DFT results

We ran r2SCAN, of the electrons alone, at long wavelengths on trigonal As₂SrZn₂ (space group P3̄m1) and found that its n is 3.283 and its birefringence Δn is 0.185.
We ran HSE on monoclinic Na₂O₃Ti (space group C2/c) and found that its theoretical minimum vertical gap between the valence and conduction bands is 5.21 eV, its volumetric mass density is 2.93 g cm⁻³ and its energy above the lowest-energy combination of other phases is 69 meV atom⁻¹. When Na2O3Ti (phase not stated) is measured, the density is 3.19 g/cm³.
We ran anisotropic Eliashberg theory in PBEsol on tetragonal CdZr₃ (space group P4/mmm) and found that its anisotropic Eliashberg Tc is 1.9 K.
When GeIBr (space group Pnma) is calculated with r²SCAN, the volumetric mass density is 4.17 g cm⁻³, the energy above the lowest-energy combination of other phases is 28 meV atom⁻¹ and the energy of cohesion is 2.58 eV/atom.
When cubic La₃Pd₃Sb₄ (space group I4̄3d) is calculated with a learned potential, at 300 K with vibrations, on a structure that the potential relaxed and DFT didn't, the volume at 300 K from a machine-learned potential including vibrational effects is 24.74 Å^3/atom.
When cubic HI₃Li₄ (space group Pm3̄m) is calculated with GGA-PBEsol, the K0 is 23 GPa.
When tetragonal BGaP₂ (space group P4̄m2) is calculated with GGA-PBEsol, the c33 is 227.7 GPa, the c44 is 99.95 GPa, the Poisson's ratio (Voigt–Reuss–Hill average) is 0.212, the Vickers hardness HV from an empirical formula is 12.63 GPa, the aggregate compressional wave velocity VP is 7.735 km s⁻¹ and the transverse elastic wave velocity in the polycrystal is 4.678 km s⁻¹.
When rhombohedral F₉ScSn₃ (space group R3̄) is calculated with r2SCAN+rVV10, the total magnetic moment per atom is 0.00 μB/atom.
When LiAlF4 (space group P4/mmm) is calculated with r2SCAN, of the electrons alone, at long wavelengths, the n is 1.275 and the birefringence Δn is 0.009.
When tetragonal Mo₃N₄Nb (space group P4/mmm) is calculated with PET-OMat-S (machine-learned potential) (remark: without LO-TO splitting), the highest Γ-point phonon frequency is 536 cm^-1.
We ran r2SCAN+rVV10 on Rb2W3Mo3Te6 (space group P-6) and found that its E_form is -0.49 eV/atom.
We ran GGA-PBE on the orthorhombic O₄SiTi (010) surface (space group Cmmm) (6.2 Å thick film) and found that its conduction band minimum below the vacuum level is 6.37 eV.
When face-centered cubic Hf is calculated with GGA-PBEsol, the volumetric mass density is 13.78 g cm⁻³, the mean nearest-neighbour distance is 3.122 Å, the lattice constant a is 4.415 Å and the d_min(Hf–any atom) is 3.122 Å. Measurements on Hf (hcp, P63/mmc) find a density of 13.3 g/cm³ (298 K).
We ran r2SCAN+rVV10 on cubic Br₃CrRb (space group Pm3̄m) and found that its volumetric mass density is 4.37 g cm⁻³, its energy of cohesion is 3.22 eV/atom and its D(EF) is 0.166 per eV per atom.
We ran r²SCAN on orthorhombic Li₂MgO₄Ti (space group Pna2₁) and found that its total magnetic moment per atom is 0.00 μB/atom.
We ran r2SCAN+rVV10 on monoclinic IrPSb (space group P2₁) and found that its average volume per atom is 18.4 Å^3/atom.
When hexagonal O₆Rb₄Sr (space group P6̄) is calculated with r²SCAN, the average volume per atom is 21.3 Å^3/atom.
We ran GGA-PBEsol on hexagonal BaCN₂ (space group P6₃/mmc) (window: 120 400) and found that its wavenumber of the most intense Raman band in the 120–400 cm⁻¹ region is 206 cm^-1, its Raman efficiency of the most intense line between 120 and 400 cm⁻¹ is 1066.2 10⁻⁹ per cm and steradian, its total Raman efficiency S_tot in the 120–400 cm⁻¹ window without LO lines is 1128.7 10⁻⁹ per cm and steradian, its fraction of the full spectrum's integrated Raman intensity due to the strongest line from 120 to 400 cm⁻¹ is 84 % and its ω_max(Γ) without LO-TO splitting is 2129 cm^-1. As measured, BaCN2 (tetragonal, I4/mcm) has a highest zone-centre phonon of 1960 cm⁻¹ (powder, FT-IR).
We ran GGA-PBEsol on Cd2ZnSe3 (space group P3m1) and found that its average volume per atom is 26.2 Å^3/atom.
We ran r²SCAN on tetragonal LaRu₂Si₂ (space group I4/mmm) and found that its N(E) within ~0.2 eV of EF is 0.390 states/eV per atom, its free-carrier plasma energy averaged over all directions is 4.166 eV, its basal-plane Drude plasma energy ħω_p is 3.361 eV, its ωp ∥ c is 5.429 eV, its mean ρ0 × λ over crystal directions is 17.11 10⁻¹⁶ Ω m² and its ρλ perpendicular to the c-axis is 25.55 10⁻¹⁶ Ω m².
When Dion–Jacobson LaNb₂O₇Rb (space group P4/mmm) is calculated with HSE, the theoretical minimum vertical gap between the valence and conduction bands is 3.34 eV.
We ran GGA-PBE on TbRhZn (space group Pnma) (remark: 4f moments left out) and found that its total magnetic moment per atom is 0.00 μB/atom.
When rhombohedral BaLa₄NiSe₄ (space group R3̄m) is calculated with r2SCAN+rVV10, the volumetric mass density is 6.08 g cm⁻³ and the energy of cohesion is 5.32 eV/atom.
We ran GGA-PBE on Li2Tl (space group Cmcm) and found that its volumetric mass density is 6.21 g cm⁻³, its energy above the lowest-energy combination of other phases is -5 meV atom⁻¹, its energy of cohesion is 1.98 eV/atom and its D(EF) is 0.29 per eV per atom.